{"formula": "tetragonal Zr3Cd4", "sg": "I4/mmm, No. 139", "xc": "r2SCAN", "shear modulus [GPa]": 37, "Young's modulus [GPa]": 96}
{"formula": "rhombohedral Y4CuZn2Al", "sg": "R-3m, No. 166", "xc": "r2SCAN", "shear modulus [GPa]": 36.6, "Young's modulus [GPa]": 92.8, "Poisson ratio": 0.27, "density [g/cm³]": 5.34, "hydrostatic bulk modulus [GPa]": 66.9, "universal anisotropy index": 0.64}
{"formula": "orthorhombic TbNiGa2", "sg": "Cmcm, No. 63", "xc": "r2SCAN", "shear modulus [GPa]": 53.3, "Young's modulus [GPa]": 136, "Poisson ratio": 0.28, "density [g/cm³]": 8.63, "hydrostatic bulk modulus [GPa]": 97.0, "universal anisotropy index": 0.80}
{"formula": "triclinic Rb4BeO3", "sg": "P-1, No. 2", "xc": "r2SCAN", "shear modulus [GPa]": 13.3, "Young's modulus [GPa]": 35.1, "Poisson ratio": 0.32, "density [g/cm³]": 4.09, "hydrostatic bulk modulus [GPa]": 31.2, "universal anisotropy index": 1.1}
{"formula": "trigonal Ca6IrAu", "sg": "P-31c, No. 163", "xc": "r2SCAN", "shear modulus [GPa]": 11.4, "Young's modulus [GPa]": 29.6, "Poisson ratio": 0.30, "density [g/cm³]": 3.70, "hydrostatic bulk modulus [GPa]": 24.2, "universal anisotropy index": 0.09}
{"formula": "Y2Pt7Al12", "sg": "P-6", "xc": "r2SCAN", "shear modulus [GPa]": 56, "Young's modulus [GPa]": 147}
{"formula": "3C-SiC", "sg": "F-43m, No. 216", "xc": "r2SCAN", "shear modulus [GPa]": 203, "Young's modulus [GPa]": 469, "Poisson ratio": 0.16, "density [g/cm³]": 3.22, "hydrostatic bulk modulus [GPa]": 227, "universal anisotropy index": 0.49, "lab value": "shear modulus = 168 GPa (β, single crystal, unrelaxed, resolved on {111}<110> slip system, from measured elastic constants), Young's modulus = 414 GPa (polycrystal, chemically vapor deposited, fully dense), Poisson's ratio = 0.17 (β), density = 3.21 g/cm³ (β, cubic, theoretical), bulk modulus = 227 GPa (3C, Raman)"}
{"formula": "h-LuFeO3", "sg": "P63cm, No. 185", "xc": "r2SCAN+U", "shear modulus [GPa]": 80.1, "Young's modulus [GPa]": 209, "Poisson ratio": 0.31, "density [g/cm³]": 7.69, "hydrostatic bulk modulus [GPa]": 178, "universal anisotropy index": 0.20, "lab value": "LuFeO3 (Pnma): density = 8.46 g/cm³ (single crystal, X-ray density, X-ray diffraction)"}
{"formula": "hexagonal Re2C", "sg": "P63/mmc, No. 194", "xc": "r2SCAN", "shear modulus [GPa]": 282, "Young's modulus [GPa]": 693, "Poisson ratio": 0.23, "density [g/cm³]": 18.5, "hydrostatic bulk modulus [GPa]": 423, "universal anisotropy index": 0.09, "lab value": "bulk modulus = 375 GPa (single crystal, single-crystal XRD under compression)"}
{"formula": "tetragonal CaMgRu2Ge2", "sg": "P4mm, No. 99", "xc": "r2SCAN", "shear modulus [GPa]": 43.1, "Young's modulus [GPa]": 110, "Poisson ratio": 0.28, "density [g/cm³]": 6.02, "hydrostatic bulk modulus [GPa]": 82.1, "universal anisotropy index": 0.72}
{"formula": "RuB2", "sg": "Pmmn", "xc": "r2SCAN", "shear modulus [GPa]": 181, "Young's modulus [GPa]": 451, "Poisson ratio": 0.25, "density [g/cm³]": 7.58, "hydrostatic bulk modulus [GPa]": 295, "universal anisotropy index": 0.48, "lab value": "Young's modulus = 366 GPa (polycrystal, nanoindentation), density = 7.567 g/cm³ (X-ray), bulk modulus = 281 GPa (X-ray diffraction under pressure)"}
{"formula": "Ba5Ru6O24", "sg": "P-1", "xc": "r2SCAN", "shear modulus [GPa]": 12, "Young's modulus [GPa]": 33}
{"formula": "monoclinic Y3Au2Al4", "sg": "C2/m, No. 12", "xc": "r2SCAN", "shear modulus [GPa]": 56.8, "Young's modulus [GPa]": 140, "Poisson ratio": 0.24, "density [g/cm³]": 6.68, "hydrostatic bulk modulus [GPa]": 85.3, "universal anisotropy index": 0.29}
{"formula": "orthorhombic Ca3LaB24", "sg": "Cmmm, No. 65", "xc": "r2SCAN", "shear modulus [GPa]": 105, "Young's modulus [GPa]": 258, "Poisson ratio": 0.24, "density [g/cm³]": 3.04, "hydrostatic bulk modulus [GPa]": 162, "universal anisotropy index": 2.4}
{"formula": "orthorhombic MgGa2SiP4", "sg": "Pmn21, No. 31", "xc": "r2SCAN", "shear modulus [GPa]": 46, "Young's modulus [GPa]": 116}
{"formula": "monoclinic Ti6GaC5Sb", "sg": "P21/m, No. 11", "xc": "r2SCAN", "shear modulus [GPa]": 136, "Young's modulus [GPa]": 329}
{"formula": "cubic TaNbWMo", "sg": "F-43m, No. 216", "xc": "r2SCAN", "shear modulus [GPa]": 77.0, "Young's modulus [GPa]": 209, "Poisson ratio": 0.36, "density [g/cm³]": 13.7, "hydrostatic bulk modulus [GPa]": 241, "universal anisotropy index": 0.51, "lab value": "TaNbWMo (Im-3m): Young's modulus = 220 GPa (296 K, from compression stress-strain curve, compression test); TaNbWMo (bcc, Im-3m): density = 13.75 g/cm³ (as-cast, near-equiatomic)"}
{"formula": "PdV2O6", "sg": "C2/c", "xc": "r2SCAN", "shear modulus [GPa]": 19, "Young's modulus [GPa]": 51}
{"formula": "tetragonal La2MgAu4Ge3", "sg": "P-4m2, No. 115", "xc": "r2SCAN", "shear modulus [GPa]": 38.6, "Young's modulus [GPa]": 102, "Poisson ratio": 0.32, "density [g/cm³]": 10.2, "hydrostatic bulk modulus [GPa]": 93.4, "universal anisotropy index": 0.32}
{"formula": "orthorhombic Sr4GaSi3", "sg": "Pmm2, No. 25", "xc": "r2SCAN", "shear modulus [GPa]": 32.8, "Young's modulus [GPa]": 78.4, "Poisson ratio": 0.20, "density [g/cm³]": 3.66, "hydrostatic bulk modulus [GPa]": 42.7, "universal anisotropy index": 0.16}
{"formula": "hexagonal Sc6NiIn2", "sg": "P-62m, No. 189", "xc": "r2SCAN", "shear modulus [GPa]": 39.1, "Young's modulus [GPa]": 99.4, "Poisson ratio": 0.27, "density [g/cm³]": 4.64, "hydrostatic bulk modulus [GPa]": 72.5, "universal anisotropy index": 0.20}
{"formula": "monoclinic TmP5", "sg": "P21/m, No. 11", "xc": "r2SCAN", "shear modulus [GPa]": 49.8, "Young's modulus [GPa]": 122, "Poisson ratio": 0.22, "density [g/cm³]": 4.51, "hydrostatic bulk modulus [GPa]": 70.9, "universal anisotropy index": 0.35}
{"formula": "SrFe4O8", "sg": "P-1", "xc": "r2SCAN+U", "shear modulus [GPa]": 44.8, "Young's modulus [GPa]": 115, "Poisson ratio": 0.28, "density [g/cm³]": 4.05, "hydrostatic bulk modulus [GPa]": 79.7, "universal anisotropy index": 2.4}
{"formula": "ScRu2B3", "sg": "Cmcm", "xc": "r2SCAN", "shear modulus [GPa]": 156, "Young's modulus [GPa]": 390}
{"formula": "rhombohedral Sc3HfAu4", "sg": "R-3m, No. 166", "xc": "r2SCAN", "shear modulus [GPa]": 37.8, "Young's modulus [GPa]": 103, "Poisson ratio": 0.36, "density [g/cm³]": 11.8, "hydrostatic bulk modulus [GPa]": 118, "universal anisotropy index": 0.79}
{"formula": "rhombohedral Mg3Ni2Sn2", "sg": "R-3m, No. 166", "xc": "r2SCAN", "shear modulus [GPa]": 29.7, "Young's modulus [GPa]": 78.9, "Poisson ratio": 0.33, "density [g/cm³]": 5.73, "hydrostatic bulk modulus [GPa]": 70.8, "universal anisotropy index": 0.82}
{"formula": "monoclinic Ca2Cr2N3", "sg": "C2/m, No. 12", "xc": "r2SCAN", "shear modulus [GPa]": 66.5, "Young's modulus [GPa]": 167, "Poisson ratio": 0.26, "density [g/cm³]": 4.05, "hydrostatic bulk modulus [GPa]": 115, "universal anisotropy index": 0.20}
{"formula": "tetragonal Y2ZnSb4", "sg": "P-4m2, No. 115", "xc": "r2SCAN+rVV10", "shear modulus [GPa]": 33.8, "Young's modulus [GPa]": 86.5, "Poisson ratio": 0.28, "density [g/cm³]": 6.66, "hydrostatic bulk modulus [GPa]": 62.7, "universal anisotropy index": 0.90}
{"formula": "matlockite-type SrClF", "sg": "P4/nmm", "xc": "r2SCAN", "shear modulus [GPa]": 28, "Young's modulus [GPa]": 71}
{"formula": "MnVO4", "sg": "C2/c", "xc": "r2SCAN+U", "shear modulus [GPa]": 50, "Young's modulus [GPa]": 122}
{"formula": "CuFe2(AsO4)2(OH)2", "sg": "P-1", "xc": "r2SCAN+U", "shear modulus [GPa]": 44.6, "Young's modulus [GPa]": 111, "Poisson ratio": 0.24, "density [g/cm³]": 4.34, "hydrostatic bulk modulus [GPa]": 65.9, "universal anisotropy index": 0.82}
{"formula": "orthorhombic Cs2PdSb2", "sg": "Cmcm, No. 63", "xc": "r2SCAN+rVV10", "shear modulus [GPa]": 8.7, "Young's modulus [GPa]": 22.7, "Poisson ratio": 0.30, "density [g/cm³]": 5.32, "hydrostatic bulk modulus [GPa]": 18.5, "universal anisotropy index": 0.69}